Formula; Space group; Case; Theory; Remark; Calculated E_gap [eV]; experiment
RbAuBr2Cl; I4/mmm; -; r2SCAN+rVV10; -; 0.29; -
ScMgPd2Al4; #38; -; DFT (r2SCAN); -; 0.00; -
Cs2Cu2TeSe; #6; -; DFT (LDA); -; 1.52; -
Ac2SiO5; P21/c; -; hybrid DFT (HSE06); -; 5.53; -
Mg2CdZnSe4; I-42m; -; hybrid DFT (HSE06); -; 2.67; -
WRe3Ir; #38; no spin; DFT (r2SCAN); -; 0.00; -
In2AlN3; #164; -; DFT (LDA); -; 1.12; -
LiAuSe; #70; -; hybrid DFT (HSE06); -; 2.34; -
CsAuTe; #51; -; HSE06+D3; -; 1.76; -
BaIn2P2; #166; -; G0W0 with spin-orbit coupling; -; 0.76; -
MnTaTe4; #10; -; hybrid DFT (HSE06); -; 0.00; -
PtVGeSi; P4mm; on the lattice of PtNiGeSi; r2SCAN+rVV10; -; 0.00; -
Rb2VF4; #139; -0.5% biaxial strain in the (001) plane; WC; -; 1.09; -
Al3AsSb2; #156; -1.6% biaxial strain in the (0001) plane; hybrid DFT (HSE06); -; 1.19; -
IrIn2BiO8; #65; +1.6% biaxial strain in the (001) plane, other dimensions held; hybrid DFT (HSE06); -; 1.41; -
TmAgMo2O8; #13; -; an optimally tuned hybrid; 4f levels left out; 3.79; -
La2SeF2Cl2; #166; -; HSE06+D3(BJ); -; 3.66; -
BaSr3Mg2As4; #8; +0.75% uniaxial strain along [001]; DD-r2SCANH; -; 2.03; -
Ta4N3; Fmmm; -; HSEsol; -; 0.00; -
SbSeI; #62; -; DFT (r2SCAN); -; 1.66; band gap = 1.66 eV
AlGaSSe2; #8; -; TASK; -; 2.57; -
Y3NiGa5; #189; -; DFT (r2SCAN); -; 0.00; -
CsSrTaS4; #11; -; hybrid DFT (HSE06); -; 3.51; -
InAsO4; #62; -; DFT (r2SCAN); -; 2.86; -
LuNbO4; #15; on the lattice of BiNbO4; RS-DDH; -; 5.71; -
Cs2MnBr4Cl2; #139; -; r2SCAN+U+rVV10; -; 0.43; -
ScPd8; #12; -; SOGGA; -; 0.00; -
BaPd5Sn3; #63; -; hybrid DFT (HSE06); -; 0.00; -
Rb3MnS3; #14; -; r2SCAN+rVV10; -; 0.52; -
HfGeTe4; #36; -; hybrid DFT (HSE06); -; 0.78; optical gap = 0.6 eV (assuming an indirect gap, at room temperature, from a Tauc plot of absorption)
La2Y2CSb2; #139; -; r2SCAN+rVV10; -; 0.00; -
LiTlCo2F8; #65; -; hybrid DFT (HSE06); -; 2.36; -